Computed values

Li<sub>2</sub>CaN<sub>2</sub> in No. 139 by DFT (r2SCAN) -> atomic volume 9.6 Å³/atom
LiY<sub>3</sub>SiS<sub>7</sub> in No. 173 by r2SCAN+rVV10 -> hydrostatic charge constant (d<sub>h</sub>) 13.2 pC/N, lowest eigenvalue of the piezoelectric strain tensor d<sub>3jk</sub> (field along polar axis 3) -24.1 pC/N, maximum shear piezoelectric coefficient 66.6 pC/N, k²_max (thickness-shear mode) 27.5 %
1T-SnS<sub>2</sub>, -0.75% uniaxial strain along [1-100] by PBE+D3(BJ) -> atomic volume 22.4 Å³/atom
ZrNbC in R3m by DFT (r2SCAN) -> N(E) within ~0.2 eV of E<sub>F</sub> 0.633 states/eV per atom, Fermi velocity averaged over the Fermi surface 4.067 10⁵ m/s, isotropically averaged Drude plasma energy 4.549 eV, intraband plasma frequency ω<sub>p</sub> (E ∥ ab) 4.307 eV, c-axis unscreened plasma energy 4.997 eV, direction-averaged ρλ 11.02 10⁻¹⁶ Ω m²
FePtNi in No. 156 by DFT (PBEsol) -> N(E) within ~0.2 eV of E<sub>F</sub> 0.844 states/eV per atom, Fermi velocity averaged over the Fermi surface 4.140 10⁵ m/s, spin polarization near E<sub>F</sub> -57.35 %, largest local magnetic moment (spin contribution) 2.806 μB
TaVC in No. 156 by DFT (PBEsol) -> lowest optical phonon frequency at Γ (imaginary shown as negative) 183.9 1/cm, basal-plane ρ<sub>e</sub>-ph at room temperature 26.66 micro-ohm cm, ρ<sub>c</sub> (phonon-limited, 300 K) 22.90 micro-ohm cm, electron-phonon coupling parameter 0.157, electron MFP at room temperature 11.74 nm
Hf6FeBi2 in P-62m by DFT (r2SCAN) -> calculated E<sub>gap</sub> 0.00 eV
Al2PSb in P-4m2, +2.4% uniaxial strain along [110] by PBE0 -> calculated E<sub>gap</sub> 1.82 eV
LiTi2O4 in Imm2 by DFT (r2SCAN) -> heat of formation -3.06 eV atom⁻¹
LiF by the RPA on formation and cohesion (on PBE's orbitals) -> compound formation energy from RPA total energies -3.13 eV atom⁻¹, cohesive energy in the random-phase approximation 4.19 eV atom⁻¹; vs experiment: formation enthalpy = -611.9 kJ/mol (rock-salt, 298 K), cohesive energy = 4.42 eV per atom (NaCl type)
RbTlF<sub>2</sub> in No. 227 by DFT (r2SCAN) -> bulk modulus 35 GPa
Ag<sub>2</sub>Cd in No. 166 by DFT (r2SCAN) (remark: doubtful) -> Fermi velocity averaged over the Fermi surface 12.07 10⁵ m/s
tetragonal SrWO<sub>4</sub> by DFT (PBEsol) (remark: without LO-TO splitting) -> ω<sub>max</sub>(Γ) 912 1/cm; vs experiment: highest zone-centre phonon = 921 cm⁻¹ (room-temperature Raman scattering)
InSbTe3 in R3m, sheet, 2 layers by PBE+D3(BJ) (remark: doubtful) -> N(E) within ~0.2 eV of E<sub>F</sub> 0.119 states/eV per atom
β-HgS by hybrid DFT (HSE06) -> calculated E<sub>gap</sub> 0.43 eV; vs experiment: HgS (F-43m): optical gap = 0.54 eV (film, absorption edge from transmission and reflection)
BaNb3O6 in P-62m by r2SCAN+rVV10 -> calculated E<sub>gap</sub> 0.00 eV